According to DFT-r2SCAN, rhombohedral AgAuAl₂O₄ (R3̄m, no. 166) has a mean atomic volume of 11.1 A^3/atom.

According to DFT-r2SCAN, orthorhombic WRh (Pmma, no. 51) has a mean atomic volume of 14.6 A^3/atom.

At the r2SCAN+U level, tetragonal Bi₂CuO₄ (I4/mmm, no. 139) shows a mean atomic volume of 13.7 A^3/atom. In the lab, Bi2CuO4 (P4/ncc) shows a volume of 14.96 Å³/atom (75 K, diffraction).

At the r2SCAN+rVV10 level, Al5BiP4 (Pm) shows a mean atomic volume of 21.5 A^3/atom.

At the DFT-r2SCAN level, monoclinic Sc₃Pd₄Zn₂ (C2/m, no. 12) shows a mean atomic volume of 16.8 A^3/atom.

At the DFT-HSE06 level, cubic Ge₃N₄ (I4̄3d, no. 220) shows a mean atomic volume of 11.2 A^3/atom.

At the DFT-r2SCAN level, monoclinic La₈Ir₄In (C2/m, no. 12) shows a mean atomic volume of 31.0 A^3/atom.

At the DFT-r2SCAN level, kotulskite (PdTe) shows a mean atomic volume of 21.7 A^3/atom. When it is measured, the volume is 21.17 Å³/atom (diffraction).